Calculated properties

With r2SCAN, we obtain for Sr2OsH6 (Fm-3m) (remark: without LO-TO splitting) a highest phonon wavenumber at q = 0 (without LO–TO splitting) of 1909 cm^-1. Calculations on TaNb2Mo2Rh (No. 107) (pressure: 4 GPa) with PBEsol (remark: without LO-TO splitting) yield a highest phonon wavenumber at q = 0 (without LO–TO splitting) of 264 cm^-1. With LDA, we obtain for SnSi4C (No. 44) (remark: without LO-TO splitting) a highest phonon wavenumber at q = 0 (without LO–TO splitting) of 564 cm^-1. With MACE-MPA-0 (machine-learned potential), we obtain for GdRu2 (No. 227) (with the lattice vectors of GdFe2) (remark: without LO-TO splitting) a highest phonon wavenumber at q = 0 (without LO–TO splitting) of 333 cm^-1. With PBEsol, we obtain for Ba4PBiO (No. 107) (+2.25% shear deformation between [100] and [001]) (remark: without LO-TO splitting) a highest phonon wavenumber at q = 0 (without LO–TO splitting) of 290 cm^-1. Calculations on Cu3InSb2 (No. 139) with r2SCAN (remark: without LO-TO splitting) yield a highest phonon wavenumber at q = 0 (without LO–TO splitting) of 208 cm^-1. With PET-OMat-S (machine-learned potential), we obtain for LiPd5As (No. 123) (remark: without LO-TO splitting) a highest phonon wavenumber at q = 0 (without LO–TO splitting) of 321 cm^-1. Calculations on AuGeSb (No. 198) with HSE06 (remark: without LO-TO splitting) yield a highest phonon wavenumber at q = 0 (without LO–TO splitting) of 202 cm^-1. With PET-OMAD-S (machine-learned potential), we obtain for AgInSe2 (No. 166) (+1.5% [1-100] uniaxial strain, lateral dimensions fixed) (remark: without LO-TO splitting) a highest phonon wavenumber at q = 0 (without LO–TO splitting) of 154 cm^-1. As measured, unstrained AgInSe2 (I-42d) has a highest zone-centre phonon of 219 cm⁻¹ (single crystal, polarised far-infrared reflectivity at room temperature). Calculations on Ba2RuO5 (No. 107) with r2SCAN (remark: without LO-TO splitting) yield a highest phonon wavenumber at q = 0 (without LO–TO splitting) of 930 cm^-1. Calculations on CaAl3Zn (No. 107) with PBEsol (remark: without LO-TO splitting) yield a highest phonon wavenumber at q = 0 (without LO–TO splitting) of 358 cm^-1. With PBEsol, we obtain for ordered Hf0.5Ti0.5PtW (No. 44) (remark: without LO-TO splitting) a highest phonon wavenumber at q = 0 (without LO–TO splitting) of 261 cm^-1.